HfZrTi<sub>2</sub>Ge<sub>2</sub> (Fmm2, no. 42); PBEsol+DMFT; Sommerfeld constant: 18.072 mJ/(mol K²)
La<sub>3</sub>SbSe<sub>2</sub> (P-3m1, no. 164); r2SCAN+rVV10; E<sub>hull</sub>: 8 meV atom⁻¹; energy of cohesion: 5.50 eV/atom; Fermi-level density of states: 0.45 per eV per atom; γ<sub>bare</sub>: 6.36 mJ/(mol K²); D<sub>calc</sub>: 6.37 g/cm³; ΔE<sub>f</sub> with SOC: -2.021 eV/atom
Mg3Ni5O8 (R-3m); r2SCAN+U; phonon entropy at 50 K: 5 J/(mol K); phonon entropy at 100 K: 40 J/(mol K); phonon entropy at 200 K: 155 J/(mol K); phonon entropy at 298 K: 267 J/(mol K); phonon entropy at 600 K: 510 J/(mol K); phonon entropy at 1000 K: 706 J/(mol K)
HfTi<sub>2</sub>N<sub>4</sub> (Cmcm, no. 63); PET-MAD, harmonic, on a structure that the potential relaxed and DFT didn't; MLIP ratio of the top to the bottom of the first phonon gap (1 if gapless): 1; ZPE (MLIP): 73.3 meV atom⁻¹; S<sub>vib</sub> (298 K, MLIP): 119.0 J/(mol K)
Ca<sub>2</sub>GaRhO<sub>5</sub> (Cmc2<sub>1</sub>, no. 36); r2SCAN; isochoric molar heat capacity at 50 K: 18.9 J/(mol K); isochoric molar heat capacity at 100 K: 65.7 J/(mol K); isochoric molar heat capacity at 200 K: 138.6 J/(mol K); isochoric molar heat capacity at 298 K: 174.6 J/(mol K); isochoric molar heat capacity at 600 K: 209.7 J/(mol K); isochoric molar heat capacity at 1000 K: 218.7 J/(mol K)
Y2TaB6 (P6/mmm); r2SCAN; E<sub>hull</sub>: 24 meV atom⁻¹; energy of cohesion: 6.64 eV/atom; Fermi-level density of states: 0.20 per eV per atom; γ<sub>bare</sub>: 4.23 mJ/(mol K²); D<sub>calc</sub>: 7.17 g/cm³; ΔE<sub>f</sub> with SOC: -0.708 eV/atom
Ca<sub>2</sub>Ru<sub>2</sub>C<sub>3</sub> (P2<sub>1</sub>/c, no. 14); r2SCAN; E<sub>hull</sub>: 105 meV atom⁻¹; energy of cohesion: 5.75 eV/atom; Fermi-level density of states: 0.31 per eV per atom; γ<sub>bare</sub>: 5.11 mJ/(mol K²); D<sub>calc</sub>: 5.28 g/cm³
RuO2 (P42/mnm); r2SCAN; E<sub>hull</sub>: 0.0 meV atom⁻¹; energy of cohesion: 5.19 eV/atom; Fermi-level density of states: 0.38 per eV per atom; γ<sub>bare</sub>: 2.70 mJ/(mol K²); D<sub>calc</sub>: 7.03 g/cm³ [observed: cohesive energy 5.02 eV per atom (heats of formation), Sommerfeld coefficient 5.13 mJ/(mol K²) (from 1.1 to 10 K, from the heat capacity, on a single crystal), density 6.97 g/cm³ (tetragonal, 298 K)]